First-principles data

crystal  space group  system  measured  functional  remark  result
CaGeS2  #26  T = 300 K  -  r2SCAN  -  median MFP of heat-carrying phonons 8.7 nm; median group velocity of heat-carrying phonons 2.5 km s⁻¹; median lifetime of heat-carrying phonons 3.5 ps
Ga2S3  I41md  -  -  r²SCAN+rVV10  -  rms vibrational amplitude of gallium along a single axis at T = 0 K 0.045 Å; rms vibrational amplitude of sulfur along a single axis at T = 0 K 0.056 Å
hexagonal Cr2N  -  under 12 GPa  Cr2N (P-31m) at ambient pressure: volume = 9.97 Å³/atom (diffraction)  r2SCAN  -  atomic volume 9.2 A^3/atom
Ni4FeS4  I-42m  -  -  r2SCAN  -  CIELAB lightness L* 80; a* value -1; color parameter b* 7; C* (CIELAB color) 7
zinc-blende AgI  -  valence-band holes  -  HSE06 + spin-orbit coupling  -  maximum PF/τ at room temperature 6.7 ×10¹⁰ W/(m K² s); maximum PF/τ at 600 K 19 ×10¹⁰ W/(m K² s); maximum PF/τ at 900 K 35 ×10¹⁰ W/(m K² s)
ScRh2Si  Cmcm  -  -  r2SCAN  -  reflectivity (450 nm) 41 %; reflectivity (550 nm) 47 %; reflectivity (633 nm) 50 %; reflectivity (650 nm) 49 %
Pd2Te3  #63  -  -  r²SCAN+rVV10  -  calculated E_g^dir (with SOC) 0.54 eV
Na2AgPbF6  R3  -  -  r2SCAN  -  V_zz(Ag) -0.13 ×10²¹ V/m²; asymmetry parameter η of the Ag EFG tensor 0.00; V_zz(Pb) 2.71 ×10²¹ V/m²; asymmetry parameter η of the Pb EFG tensor 0.00
C16H12CoN2O6  #14  -  -  r²SCAN+rVV10  -  site-resolved magnetic moment (Co) 2.57 μB
CaRuO3  #167  -  -  HSE06  doubtful  largest local spin magnetic moment μ_spin 1.294 μB
WFeRh2  #139  -  -  r2SCAN  -  CIELAB lightness L* 82; a* value 0.00; color parameter b* 1; C* (CIELAB color) 1
LaInS3  #62  -  -  r2SCAN  -  max. polar LO freq. 324 cm-1
Y6Ni2In  #71  -  -  r2SCAN  metallic, and in good metals electrons carry most of the heat  B/G 2.28; longitudinal wave velocity 4.14 km s⁻¹; shear wave velocity 2.18 km s⁻¹; mean sound velocity v_m 2.43 km s⁻¹; θ_Debye 246 K; minimum lattice thermal conductivity 0.54 W m-1 K-1
wurtzite AlN  -  Hf–Be complex (Hf(Al)–Be(Al))  -  HSE06  -  E_b (positive if bound) for Fermi level at the valence band maximum 0.19 eV; E_b (positive if bound) for Fermi level in the middle of the gap 0.74 eV; E_b (positive if bound) for Fermi level at the conduction band minimum 0.16 eV; E_b (positive if bound) for neutral pair from neutral constituents 4.67 eV
Fe5MnPt6  #71  -  -  PBEsol  not the ground state  formation energy per atom -0.20 eV per atom
MnRh5Pd2  #139  -  -  r2SCAN  -  average Bader volume per Mn atom 9.6 Å^3; average Bader volume per Rh atom 14.7 Å^3; average Bader volume per Pd atom 14.5 Å^3
Sr2Au3Al  #69  -  -  r2SCAN  -  λ at the reflectance dip 620 nm; reflectivity at the dip 57 %
TaRhIr2  P4/mmm  -  -  r2SCAN  -  K_0 330 GPa
antiperovskite Ca3SnO  #221  [111] axis strained uniaxially by +0.75%  -  HSE12s  -  calculated min. direct gap 0.405 eV; strain energy E_s 0.467 meV per atom; uniaxial stress (+ tensile, − compressive) 0.983 GPa
Li3Sr5Ag2Te5F5  #13  -  -  HSE06  -  calculated minimum direct band gap 3.01 eV; calculated E_gap with SO coupling 2.78 eV; D_calc 5.21 g/cm^3; energy relative to the most stable decomposition products 24 meV per atom
Ba2ZnO3  #62  -  -  r²SCAN+D3(BJ)-ATM  -  lowest zone-center optical phonon frequency (negative if imaginary) 50.75 cm-1; relative permittivity ε_r (electronic contribution, averaged over directions) 4.117; directionally averaged long-wavelength refractive index 2.029
K3EuSb2O6  #164  -  -  r²SCAN shifted to the HSE06 gap  -  threshold energy for direct absorption of 1 per micrometer 3.01 eV; calculated absorption onset relative to the band gap 0.29 eV; threshold energy for direct absorption of 10 per micrometer 3.07 eV; absorption coefficient at 589 nm from direct transitions 0.00 per μm; limiting efficiency of a 0.5-micrometre-thick solar cell based on the direct absorption spectrum 3.5 %
Y2PdAl6  #164  -  -  OFR2  -  electronic density of states near the Fermi level (within about 0.2 eV) 0.463 states/eV per atom
Ga3Al3P2Sb4  #156  [11-20] axis strained uniaxially by -1.5%  -  LDA  -  atomic volume 25.2 A^3/atom